Simulation summary

Ca-site Li in calcium magnesium oxide Ca3MgO4 (Cmmm) (Wyckoff site 2a, (x, y, z) = (0, 0, 0), atomic chemical potentials minimizing the defect formation energy) was studied in r2SCAN with HSE06 band edges, where its formation energy with Fermi level in mid gap equals -0.77 eV.

Tl3CuBr9 (Cc) was studied in r2SCAN+U+rVV10, where its electrons per atom (filled shells, Tl 6s) equals 1.4, its band centre from the valence band top (filled shells, Tl 6s) equals -4.80 eV, its electrons per atom (filled shells, Tl 6p) equals 1.2, its electrons per atom (filled shells, Cu 3d) equals 9.5, its band centre from the valence band top (filled shells, Cu 3d) equals -3.44 eV and its electrons per atom (filled shells, Br 4p) equals 5.3.

Within DFT-r2SCAN, the iron silicide FeSi (P21/c) is found to have a bulk modulus of 192 GPa. Experiment gives FeSi (P213) a bulk modulus of 168.9 GPa (ultrasonic interferometry with synchrotron X-rays).

Within r2SCAN with HSE06 band edges, a H interstitial defect in ordered Ba0.25Sr0.75F2 (Pm-3m) is found to have a transition level above valence band (+1/-1) of 5.46 eV and a transition level below conduction band (+1/-1) of 3.16 eV.

the cesium potassium vanadium chloride CsK2VCl6 (R3) was studied in r2SCAN+U+rVV10, where its hole mass (in the ab plane) equals 23 m_e and its hole mass (along c) equals 35 m_e.

intermetallic ThAg5 (F-43m) was studied in DFT-r2SCAN, where its plasma frequency equals 3.88 eV, its rms Fermi velocity equals 4.26 ×10⁵ m/s and its resistivity times mean free path equals 14.8 ×10⁻¹⁶ Ω m².

Within r2SCAN with HSE06 band edges, a Sr-site vacancy in ordered Sr0.25Ca0.75O (Pm-3m) (growth conditions most conducive to defect formation) is found to have a formation energy with Fermi level at valence band top (charge +2) of 3.67 eV, a formation energy with Fermi level at valence band top (charge +1) of 4.03 eV, a formation energy with Fermi level at valence band top (charge -1) of 4.44 eV and a formation energy with Fermi level at valence band top (charge -2) of 5.99 eV.

the dysprosium palladium silicide DyPd2Si2 (I4/mmm) was studied in DFT-r2SCAN, where its plasma energy (a) equals 4.8 eV and its plasma energy (c) equals 7.0 eV.